Calculated properties

[DFT-r2SCAN] Fe5NbHf2B2 [#127]: formation energy = -0.25 eV/atom
[DFT-HSE06] ScInAl2O6 [P-3m1]: calculated lowest direct bandgap = 4.886 eV
[DFT-r2SCAN] CrNbB4 [#71]: electric field gradient Vzz at Nb = 2.88 ×10²¹ V/m², EFG asymmetry parameter η at the Nb site = 0.03, absolute value of eQV_zz/h at the niobium nucleus = 22.3 MHz, highest nuclear quadrupole resonance frequency of niobium = 3.72 MHz, electric field gradient Vzz at Cr = 2.40 ×10²¹ V/m², EFG asymmetry parameter η at the Cr site = 0.41
[DFT-r2SCAN] 1H-AlCaSi [#187]: maximum phonon energy = 57 meV
[DFT-r2SCAN] InZn2As2 [#164]: absolute value of eQV_zz/h at the indium nucleus = 8.05 MHz, highest nuclear quadrupole resonance frequency of indium = 1.34 MHz, electric field gradient Vzz at As = 4.18 ×10²¹ V/m², EFG asymmetry parameter η at the As site = 0.00, absolute value of eQV_zz/h at the arsenic nucleus = 31.5 MHz, highest nuclear quadrupole resonance frequency of arsenic = 15.7 MHz
[r2SCAN+rVV10] Cd2Sr2KSb3 [#62]: bulk modulus B = 35 GPa
[DFT-r2SCAN] NiPt5 [#65]: mean atomic volume = 14.7 Å³ per atom
[r2SCAN + spin-orbit coupling] Mn8Zr3Hf [#160]: m_orb(Hf) for M ∥ [110] = -0.003 Bohr magnetons
[r2SCAN+rVV10] RuTl2Br6 [#128]: size of the spin moment per ruthenium atom with spin-orbit interaction included = 1.31 Bohr magnetons
[DFT-r2SCAN] PtSr2Ge2 [#12]: mean atomic volume = 25.8 Å³ per atom
[r2SCAN + spin-orbit coupling] C18H22N2O6 [C2]: spin-splitting energy ΔE (VB) = 0.00 meV, conduction band spin-splitting energy = 0.00 meV
[r2SCAN+rVV10] CsSbSe2 [#14]: elastic constant C11 = 22.6 GPa, elastic constant C12 = 13.9 GPa, elastic constant C13 = 11.2 GPa, elastic constant C22 = 32.5 GPa, elastic constant C23 = 15.3 GPa, elastic constant C33 = 47.2 GPa
[r2SCAN+rVV10] AlSr2SbTe5 [#36]: 3p-projected electron count per Al site in the occupied bands = 1.9, 5s-projected electron count per Sb site in the occupied bands = 1.9, occupied Sb 5s band centre relative to the VBM = -8.56 eV, 5p-projected electron count per Sb site in the occupied bands = 2.6, 5s-projected electron count per Te site in the occupied bands = 1.8, occupied Te 5s band centre relative to the VBM = -10.77 eV
[DFT-r2SCAN] V4Gd3LaO16 [#21]: ΔE_hull = 5 meV per atom, crystal binding energy relative to isolated atoms = 6.59 eV/atom, crystallographic density Dx = 5.25 g/cc
[r2SCAN+rVV10] Na4LiV2MnH12 [P4/mmm] (remark: the magnetic order is undecided): magnetic moment per atom = 0.00 Bohr magnetons per atom
[DFT-HSE06] Hf3CeO8 [#2]: calculated min. direct gap = 3.94 eV
[DFT-HSE06] TiTl2LiCl6, (10-10)-oriented film, ≈12-Å-thick layer with the outermost Cl substituted by F, indices in the ordered crystal's lattice basis: CBM depth below vacuum = 2.85 eV
[DFT-HSE06] Y0.5La1.5O3 [Ia-3], random alloy: calculated band-gap energy = 5.00 eV
[PBEsol+SOC] Ba2CoHgO4 [P2/m]: highest spin magnetic moment among all atomic sites = 2.342 Bohr magnetons, highest atom-resolved orbital moment mL in absolute value = 0.079 Bohr magnetons
[DFT-r2SCAN] Ir3CoY2 [#166]: Y 4d contribution to N(EF) in states per eV per Y atom = 0.28, Co 3d contribution to N(EF) in states per eV per Co atom = 0.84, Ir 5d contribution to N(EF) in states per eV per Ir atom = 0.46
[r2SCAN + spin-orbit coupling] Cd2P2O7·2H2O [#2]: Eg (r2SCAN+SOC) = 4.09 eV
[optB86b-vdW] HgCl [#139] (remark: without LO-TO splitting): ω_max(Γ) = 259 cm-1 [lab value: highest zone-centre phonon = 275 cm⁻¹ (Raman scattering)]
[DFT-r2SCAN] YLiSe2 [#166] (remark: without LO-TO splitting): ω_max(Γ) = 268 cm-1
[DFT-r2SCAN] AlAu4Ti [#65]: average volume of titanium atoms by Bader partitioning = 9.7 Å^3, average volume of gold atoms by Bader partitioning = 20.7 Å^3, average volume of aluminum atoms by Bader partitioning = 7.0 Å^3
[DFT-PBEsol] AlGa2N3 [#36]: mean atomic volume = 11.1 Å³ per atom
[DFT-r2SCAN] Tb2RhSi3 [P63/mmc]: CIELAB lightness = 75, CIELAB a* = 2, color parameter b* = 4, C*ab = 5
[DFT-r2SCAN] Rh5TiCa2Si2 [#127]: free-carrier plasma energy without interband screening = 3.50 eV, lowest bare plasma energy over all polarisations = 2.36 eV, position of the lowest plasmon resonance = 13.22 eV, opaque-surface solar absorptance α_sol = 47 %, visible transmittance T_vis at a film thickness of 10 nm = 28 %, hyperbolic bandwidth = 0.00 eV
[DFT-r2SCAN] BiTl3O3 [#198], (110)-oriented surface: specific surface energy = 0.15 J/m^2
[DFT-r2SCAN] ZnMoTi2 [#225]: mean atomic volume = 15.5 Å³ per atom
[GW (G0W0 from r2SCAN)] WK2O3S [#12]: calculated band-gap energy = 6.12 eV
[DFT-r2SCAN] Ru2LaGeN [#63]: average volume of lanthanum atoms by Bader partitioning = 19.6 Å^3, average volume of ruthenium atoms by Bader partitioning = 17.4 Å^3, average volume of germanium atoms by Bader partitioning = 15.6 Å^3, average volume of nitrogen atoms by Bader partitioning = 11.5 Å^3
[HSE06 + spin-orbit coupling] InAs/In0.625Ga0.375As0.5Sb0.5 heterojunction, coherently strained to (001)-oriented GaSb: electron barrier from InAs into In0.625Ga0.375As0.5Sb0.5 = 0.367 eV, hole barrier from InAs into In0.625Ga0.375As0.5Sb0.5 = -0.379 eV, calculated band gap Eg of InAs = 0.263 eV, calculated band gap Eg of In0.625Ga0.375As0.5Sb0.5 = 0.251 eV